Calculated properties

LaPtIn3 [I4mm, #107], +2% equibiaxial strain in (001) by r²SCAN (remark: without LO-TO splitting) => highest phonon wavenumber at q = 0 (without LO–TO splitting) 191 cm^-1
GaAlAs2O8 [P-1, #2] by r2SCAN+rVV10 => energy separation to the next conduction band at the CBM 2.03 eV, minimum VB1–VB2 splitting over states near the VBM 0.01 eV, effective hole mass mh* along the direction of smallest mass 1.86 mₑ, effective hole mass mh* along the direction of largest mass 18.96 mₑ, energy separation between the VBM and the opposite-spin valence band edge 0.00 eV, separation ΔE between the top valence band and the next lower band at the hole band edge 0.30 eV
roquesite (copper indium sulfide) by r²SCAN => ρ 4.75 g/cm^3, energy above the convex hull of competing phases -42 meV/atom, energy of cohesion 3.69 eV per atom [expt.: density 4.75 g/cm³ (chalcopyrite)]
Hf2Co2Ni5 [C2/m, #12] by r2SCAN+DMFT at 600 K with a fixed double counting, paramagnetic => energy gap from paramagnetic DMFT 0.0 eV, DMFT mass enhancement 1.50, DMFT electronic specific heat coefficient per formula unit 31.0 mJ/(mol K²), maximum DMFT instantaneous local moment √⟨m_z²⟩ 1.44 Bohr magnetons, maximum persistent local magnetic moment along one axis in the paramagnetic state (DMFT) 0.38 Bohr magnetons
Sr6NiRh [C2/m, #12] by r2SCAN+rVV10 => (ρλ)_max (worst transport axis) 50.5 ×10⁻¹⁶ Ω m², current spin polarisation P -8 %
CaH4O2Br2 [C2/m, #12] by GGA-PBEsol (remark: without LO-TO splitting) => highest phonon wavenumber at q = 0 (without LO–TO splitting) 3415 cm^-1
LaPdSb2 [P4/nmm, #129] by r²SCAN => plasma frequency along the a axis 4.4 eV, c-axis plasma frequency 1.8 eV
AuScSnTe3 [P2_1/m, #11] by r2SCAN+rVV10 shifted to the HSE06 gap => real part of the refractive index for E ∥ b at 589 nm 4.99, principal index of refraction at λ = 589 nm with vibration direction 43° from c 5.23, refractive index at 589 nm for light polarized at 26° to a 5.91
Li2B6O9F2 [Cc], Mn on Li's site by HSE => double donor level (2+/+) above Ev 0.09 eV, double donor level (2+/+) below Ec 8.03 eV, transition level (+/-) above Ev 5.73 eV, transition level (+/-) below Ec 2.39 eV, transition level (-/3-) above Ev 7.63 eV, transition level (-/3-) below Ec 0.49 eV
cadmium diphosphide [Pna2_1, #33], -1% axial strain in the [010] direction by GGA-PBEsol => cell volume per atom 22.7 Å³/atom [expt.: unstrained CdP2 (Pna21): volume 23.07 Å³/atom (diffraction)]
ZnTa2N4 [Fd-3m] by r²SCAN => energy above the ground-state hull 30 meV/atom, energy of cohesion 6.21 eV per atom, ρ 9.66 g/cm^3, SOC-corrected formation energy -0.990 eV per atom
CaCu4Zn8 [I4/mmm] by r²SCAN => average imaginary part of the interband relative permittivity (800–2500 nm) 57
Rb2AgAs3Se6 [P2_1/c, #14], vacancy on the arsenic sublattice, atomic position 4e: 0.39, 0.16, 0.51 by r2SCAN+rVV10 with HSE06 band edges (remark: further charges may be stable) => zero-phonon line (ZPL) for electron capture at q = +1 1.18 eV, lattice relaxation energy for electron capture by the +1 charge state 0.80 eV, mean phonon energy of the q → q − 1 electron-capture transition with q = +1 8 meV, lower-bound estimate of the Huang–Rhys parameter S for electron trapping in charge state +1 101.2, classical activation energy for non-radiative electron capture by a centre of charge +1 0.05 eV
CeAs5 [P21/m], at 3 GPa by GGA-PBEsol => lattice parameter a 4.643 Å, unit cell dimension b 10.01 Å, lattice parameter c 5.727 Å, ρ 6.915 g/cm^3, mean distance to the closest neighbouring atom 2.532 Å, min. Ce–1NN distance 2.859 Å
Im-3m Fe(100) on Fm-3m NiO(100) by r2SCAN+rVV10 => shortest interfacial contact distance 1.97 Å, interface dipole potential 0.24 eV
HTB-iron(III) fluoride [Cmcm, #63], at 300 kelvin by r2SCAN+U => third-order force as a percentage of the second-order force for classical thermal displacements 19, 100 × τ_4ph⁻¹/τ_total⁻¹ for heat-carrying modes 14, percentage of κ_lat carried by phonon coherences 20